crystal	space group	system	functional	remark	result	experiment
Na$_2$O	#164	-	r2SCAN	-	volume 18 Å³ per atom	Na2O (Fm-3m): volume 14.25 Å³/atom (diffraction)
Ir$_3$Zr$_5$	#193	-	r2SCAN	-	states at the Fermi level 0.83 per eV per atom	-
lautite (CuAsS)	Pnma	neutral S vacancy, S-rich	r2SCAN	-	formation energy 1.9 eV	-
BaBiNO$_5$	#8	-	r2SCAN	-	strongest infrared line 1419 cm-1; strongest infrared line's intensity 1358 km/mol; total infrared intensity 5132 km/mol; highest polar longitudinal frequency 1478 cm-1	-
Ca$_2$MoNi$_3$P$_4$	#115	-	r2SCAN	-	quadrupole coupling size (Mo) 1.11 MHz; highest NQR line (Mo) 0.334 MHz	-
Mg$_2$N$_3$V	#36	oxygen atom occupying a nitrogen lattice site, on the 8b lattice site at 0.15, 0.18, 0.58	r²SCAN with HSE06 band edges	further charges may be stable	emission width at 300 K (hole capture at charge 0) 0.53 eV	-
AuIn$_3$Ti$_4$	#123	-	rev-vdW-DF2	-	calculated band gap 0.0 eV	-
SiGe(110) (F$\bar{4}$3m) contacted by Pt(110) (Fm$\bar{3}$m)	-	-	r²SCAN+rVV10 with HSE06 band edges	this method failed a lab check: a barrier's change between two metals on one substrate	electron barrier 1.01 eV; hole barrier -0.00641 eV	-